Calculated properties

1. BiMgSrH [P3m1, trigonal], element: Sr: PBEsol, harmonic, at constant volume harmonic heat capacity at 298 K by PBEsol 82.4 J/(mol K)
2. thortveitite (Sc2Si2O7) [C2/m]: DFT-PBEsol mean linear thermal expansion coefficient at 300 K 1.958 10⁻⁶/K, mean Grüneisen parameter at 300 K 0.398, heat capacity at constant pressure at 300 K 185.0 J/(mol K), entropy at 298.15 K 165.1 J/(mol K); vs expt.: linear thermal expansion coefficient 5.4 10⁻⁶/K (polycrystal, 295 to 1523 K, dilatometry up to 1250 °C)
3. ScTi3N4 [I4/mmm]: a learned potential, harmonic, on a structure that the potential relaxed and DFT didn't ratio of the lowest phonon gap's upper edge to its lower (1 if there is no gap) by a learned potential 1.15, zero-point energy by a learned potential 75.7 meV per atom, vibrational entropy at 298 K by a learned potential 114.4 J/(mol K)
4. ReMgH9 [R3, rhombohedral]: r2SCAN+rVV10, harmonic ratio of the lowest phonon gap's upper edge to its lower (1 if there is no gap) by r2SCAN 1.15, zero-point energy by r2SCAN 183.9 meV per atom, vibrational entropy at 298 K by r2SCAN 119 J/(mol K), harmonic heat capacity at 298 K by r2SCAN 108 J/(mol K)
5. akimotoite (magnesium metasilicate) (MgSiO3): DFT-PBEsol lowest optical phonon at the zone centre (negative if imaginary) 282.5 cm⁻¹, mean linear thermal expansion coefficient at 300 K 6.561 10⁻⁶/K, thermal expansion coefficient across the c axis at 300 K 5.617 10⁻⁶/K, thermal expansion coefficient along the c axis at 300 K 8.448 10⁻⁶/K, mean Grüneisen parameter at 300 K 1.308, heat capacity at constant pressure at 300 K 80.50 J/(mol K); vs expt.: linear thermal expansion coefficient 8.13 10⁻⁶/K (298 to 876 K, X-ray cell volumes), linear thermal expansion coefficient 10 10⁻⁶/K (ilmenite, along c, 298 to 876 K), heat capacity 77 J/(mol K) (300 K, smoothed fit to three published calorimetric data sets); MgSiO3 (orthorhombic): Grüneisen parameter 0.926 (298 K, from measured expansion, bulk modulus and heat capacity)
6. Nb6SnPb [Pm-3]: DFT-PBEsol mean linear thermal expansion coefficient at 300 K 7.914 10⁻⁶/K, mean Grüneisen parameter at 300 K 1.854, heat capacity at constant pressure at 300 K 199.76 J/(mol K), entropy at 298.15 K 287.44 J/(mol K)
7. NbB2 [I41/amd]: PBEsol, quasi-harmonic to first order, at constant pressure heat capacity at constant pressure at 300 K by PBEsol 50.4 J/(mol K); vs expt.: NbB2 (P6/mmm): heat capacity 49.41 J/(mol K) (298.16 K)
8. rock-salt titanium monocarbide (TiC) [Fm-3m, cubic]: DFT-PBEsol mean linear thermal expansion coefficient at 300 K 5.564 10⁻⁶/K, mean Grüneisen parameter at 300 K 1.565, heat capacity at constant pressure at 300 K 34.16 J/(mol K), entropy at 298.15 K 23.80 J/(mol K); vs expt.: linear thermal expansion coefficient 7.2 10⁻⁶/K (cubic, ceramic, approximate), heat capacity 33.81 J/(mol K) (298 K), standard entropy 24.7 J/(mol K) (298 K)
9. NbTiC2 [P4/mmm, tetragonal]: PET-OMAD-S (machine-learned potential) mean linear thermal expansion coefficient at 300 K 7.105 10⁻⁶/K, mean Grüneisen parameter at 300 K 1.920, heat capacity at constant pressure at 300 K 72.80 J/(mol K), entropy at 298.15 K 61.20 J/(mol K)
10. RuAl2 [I4/mmm]: PET-OMAD-S (machine-learned potential) mean linear thermal expansion coefficient at 300 K 8.945 10⁻⁶/K, mean Grüneisen parameter at 300 K 1.695, heat capacity at constant pressure at 300 K 65.91 J/(mol K), entropy at 298.15 K 67.86 J/(mol K); vs expt.: RuAl2 (orthorhombic TiSi2 type, Fddd): heat capacity 62.01 J/(mol K) (ceramic, 300 K, laser flash)
11. AlYGe [Cmcm, orthorhombic], element: Ge: PBEsol, harmonic ratio of the lowest phonon gap's upper edge to its lower (1 if there is no gap) by PBEsol 1, zero-point energy by PBEsol 33.2 meV per atom, vibrational entropy at 298 K by PBEsol 93.3 J/(mol K), mean frequency of Ge's vibrations by PBEsol 158 cm⁻¹, mean force constant of Ge by PBEsol 116 N/m, root-mean-square displacement of Ge along one axis at 0 K by PBEsol 0.0404 Å
12. ordered Y2Se1.5S1.5 [R32, rhombohedral]: PBEsol, quasi-harmonic to first order, at constant pressure heat capacity at constant pressure at 300 K by PBEsol 118.5 J/(mol K)